Computed values

| Formula | Space group | System | measured | Method | Remark | Result |
|---|---|---|---|---|---|---|
| Mg2MoO5 | Cmcm, #63 | at 5 GPa | - | PBEsol | - | direction-averaged hole mass mh (harmonic mean) 1.644 m_e |
| silver aluminium sulfide | P3m1, #156 | - | - | r²SCAN | - | splitting of the top two valence bands 0.00 eV |
| cubic scandia | - | - | bulk modulus = 154 GPa | r²SCAN | - | hydrostatic pressure coefficient of the energy gap 8.5 meV/GPa; computed band gap volume deformation potential -1.55 eV; computed change in the smallest direct energy gap per unit volumetric strain -1.55 eV; B 182 GPa |
| ordered InAs0.375Sb0.625 | R3m, #160 | neutral In monovacancy (V_In) (site 2 of 8), 48-atom cell | - | LDA | doubtful: the moment doesn't fit the electron count, so bands are partly filled on this k-mesh | total spin moment ms of the cell 0.611 Bohr magnetons; maximum spin magnetic moment on a single atom 0.099 Bohr magnetons |
| Li7TaO6 | R3, #146 | - | - | r²SCAN | - | percentage change in lattice constant a for a volume change of 1% 0.36; Δc/c (%) per 1% ΔV/V 0.28 |
| Mg2Sn2PAs3 | Amm2 | - | - | HSE12s | doubtful: it includes the strain energy of another functional's geometry | energy relative to the C2 ordering 78.43 meV atom⁻¹ |
| W3MoSe4S4 | P-6m2, #187 | - | - | r²SCAN | signs depend on the cell's orientation | second-harmonic generation coefficient d22 17.1 pm/V |
| SrGd2O4(001) on top of GaAs(110) | - | - | - | r2SCAN+rVV10 | - | work of separation per unit area 0.758 J/m2; minimum distance across the interface d_min 1.89 angstrom; interface dipole -1.58 eV |
| Cs2MgH4 | I4/mmm, #139 | +1.6% uniaxial strain along [100] | - | r²SCAN | - | E_strained − E_unstrained 0.466 meV atom⁻¹; tension-positive uniaxial stress 0.477 GPa |
| WMnCrAl | F-43m | - | - | HSE06 | doubtful | softest optical mode frequency at q = 0 (negative if unstable) 167.7 cm^-1 |
| disilicon dinitride oxide | Cmc21, #36 | H–vacancy complex (H_i–V_N) | - | HSE06 | v_N–H_i(0) can rearrange into a lower defect; v_N–H_i can rearrange into a lower defect; v_N can rearrange into a lower defect | E_bind for (V_N–H_i)[0] formed from V_N[1-] + H_i[1+] (positive if bound) 2.85 eV |
| Pd3Au | Imm2 | - | - | r²SCAN | - | unscreened intraband plasma energy 5.21 eV; lowest principal unscreened plasma frequency 4.69 eV; lowest plasmon frequency 23.22 eV; localised surface plasmon Q factor (−ε1/ε2) for 633 nm light 0.50; solar-weighted absorptance of an optically thick sample 31 %; VLT (10 nm film) 25 % |
| KCeSe4(100) | P4/nbm, #125 | 12.5 Å film | - | PBEsol | doubtful | density of states within about 0.2 eV of the Fermi energy 1.371 states/eV per atom |
| Tl2NiAs2O6 | P-1, #2 | - | - | r2SCAN+U+rVV10 | - | energy above the convex hull 168 meV atom⁻¹; D_calc 6.51 g/cm3; ΔEf with SOC -1.099 eV atom⁻¹ |
| KAcO2 | R-3m, #166 | - | - | PBEsol ΔSCF, scaled to measurement | - | predicted lowest Ce³⁺ 4f → 5d excitation energy 2.73 eV |
| Y6BiP2S3 | C2/m, #12 | - | - | r²SCAN | - | NN Y–S separation 2.74 angstrom; NN Y–P separation 2.78 angstrom; NN Y–Bi separation 3.00 angstrom |
| Mn2Ge | Pnma, #62 | - | - | r²SCAN | - | plasma frequency 2.75 eV; root mean square (RMS) electron velocity on the Fermi surface 2.64 ×10⁵ m/s; ρ0λ product 18.5 ×10⁻¹⁶ Ω m²; ωp,min 2.35 eV; highest plasma frequency ωp in any direction 3.31 eV; resistivity–mean free path product along the best axis 12.9 ×10⁻¹⁶ Ω m² |
| Sr3CaFe4O12 | Amm2, #38 | - | - | r2SCAN+U | - | magnetisation μ0M 0.83 T; DOS spin polarization at EF 100 % |
| AgInTe2(110)/cubic BN(110) heterointerface | - | - | - | r2SCAN+rVV10 with HSE06 band edges | - | valence band offset ΔEv (positive if lower in BN) 2.50 eV; conduction band offset ΔEc (positive if lower in BN) -2.50 eV |
| Mn2SnS6 | C2/m, #12 | - | - | r2SCAN+rVV10 | - | valence band DOS mass 2.8 m_e; NV (300 K) 1.2e+20 per cm³; separation of the two highest valence bands in the VBM spin channel 0.12 eV |
| La3AlS | Pm-3m, #221 | - | - | r²SCAN | - | softest optical mode frequency at q = 0 (negative if unstable) 16.02 cm^-1 |
| KTaO3/Ba0.5Pb0.5Zr0.5Ge0.5O3, (001) orientation, at the in-plane lattice constant of Ba0.5Pb0.5Zr0.5Ge0.5O3 | - | - | - | a dielectric-dependent hybrid + SOC | this method failed a lab check: barrier for electrons | conduction band offset ΔEc (positive if lower in KTaO3) 1.183 eV |
| C2H2CuN3 | P-1, #2 | - | - | r2SCAN+rVV10 | - | elastic constant C45 -11.5 GPa; elastic constant C46 -5.3 GPa; elastic constant C56 -9.3 GPa |
| KLaO2 | P63/mmc, #194 | - | - | r²SCAN | - | ab-plane hole mass 2.2 m_e; m*h,∥c 6.9 m_e |
| Y2BC2(211) | I4/mmm, #139 | - | - | PBEsol | - | γ_surf 1.54 J/m2 |
| potassium dithiomolybdate | C2/c, #15 | - | - | r2SCAN+rVV10 | - | NN Mo–O separation 1.75 angstrom; NN Mo–S separation 2.22 angstrom; NN K–O separation 2.74 angstrom |
| CoPtNi | Imm2, #44 | - | - | r²SCAN | - | formation energy from the elements -0.11 eV atom⁻¹ |
| La2PtCu3 | Fmmm | - | - | r²SCAN | - | bandwidth of hyperbolic dispersion 0.00 eV; average interband contribution to Im(ε) in the 800–2500 nm range 36 |
| Fe4NiIn2 | C2/m, #12 | - | - | PET-OMat-S (machine-learned potential) | - | cell volume per atom 14.1 A^3/atom |
| Ir in place of Ni at the interface of NiSi(010) on Si(001) | - | 1.69×10¹⁴ per cm² | - | HSE06 | an idealized interface; the same calculation in r2SCAN failed its lab check | energy to transfer the dopant from the NiSi interior to the interface -0.45 eV; change in electron barrier height upon doping 0.07 eV |
| Sr2HfTaO6 | P21/c, #14 | - | - | r²SCAN | - | D_calc 7.84 g/cm3; energy above the convex hull of competing phases 63 meV atom⁻¹; cohesive energy of the solid 6.86 eV atom⁻¹; DOS at the Fermi level 0.22 per eV per atom |
| C18H17FN2O | P-1, #2 | - | - | r2SCAN + SOC | - | r2SCAN gap with SOC 2.81 eV |